crystal  symmetry  experiment  method  enthalpy of formation [eV per atom]
K2MgCl4  I4/mmm, #139  -  PET-MAD-S 1.6 (machine-learned potential)  -2.2
CsBaCl3  Pnma, #62  -  r²SCAN+rVV10  -2.7
Ti2FeNiSb2  R3m, #160  -  DFT-r2SCAN  -0.6
K3CdAsTe  Pmc21, #26  -  DFT-r2SCAN  -0.8
ScBeAsSe  P3m1  -  DFT-r2SCAN  -1.2
K2TlAsS3  Cm, #8  -  DFT-r2SCAN  -0.9
LuInO3  R-3c, #167  -  SevenNet-l3i5 (machine-learned potential)  -2.5
NiMn2P3O9F3  P-3m1, #164  -  r²SCAN+rVV10  -2.4
Cs2Ag2BeP2  C2/m, #12  -  DFT-HSE06  -0.3
Na2Ni3S4  Fddd, #70  -  DFT-r2SCAN  -0.7
Pb2SnF6  P21, #4  -  DFT-PBEsol  -2.3
Pd6Zn2SiP  P4mm, #99  -  DFT-PBEsol  -0.6
dicalcium silicide  P-3m1, #164  Ca2Si (Pnma): formation enthalpy -168 kJ/mol, or -0.5804 eV/atom (powder, 298 K, Knudsen effusion mass spectrometry and microbalance)  HSE06+D3  -0.2
Na3PO4  I-42m  Na3PO4 (P-421c): formation enthalpy -1917.4 kJ/mol, or -2.4841 eV/atom (298 K)  DFT-r2SCAN  -2.3
Lu3CuSiS7  P63, #173  -  DFT-r2SCAN  -1.7
RbAsH2  C2  -  r²SCAN+rVV10  -0.3
AuScSe2  P3m1, #156  -  DFT-PBEsol  -0.9
NaCu6As3  P-31m, #162  -  DFT-r2SCAN  -0.1
yttrium carbonate fluoride  P-62c, #190  -  PBE0  -2.8
LaSm3Bi8O18  P2, #3  -  DFT-r2SCAN  -2.1
D022 TaAl3  I4/mmm  formation enthalpy -26.1 kcal/mol (298 K)  DFT-r2SCAN  -0.4
Ti2Nb  P-3m1, #164  -  DFT-r2SCAN  0.1
WReO6  Fm-3m  -  DFT-PBE  -1.9
MgMnSi  P4/nmm, #129  -  r²SCAN+rVV10  -0.3
LiC6I  P3m1  -  r²SCAN+rVV10  -0.3
Hf6CuGa2  P-62m, #189  -  DFT-r2SCAN  -0.3
Hf6W6Bi3Sb  R3, #146  -  PET-OMAD-S (machine-learned potential)  0.2
SrBiO2Br  P21/m  -  vdW-DF3-opt2  -2.1
KYbLuF6  P-6, #174  -  DFT-r2SCAN  -4.0
ordered Mg0.5Zn0.5O  Cm, #8  -  SevenNet-0 (machine-learned potential)  -2.1
CaZn2Si2O7·H2O  Aea2  -  r²SCAN+rVV10  -2.4
Sr3S2I2  R-3m, #166  -  r²SCAN+rVV10  -2.2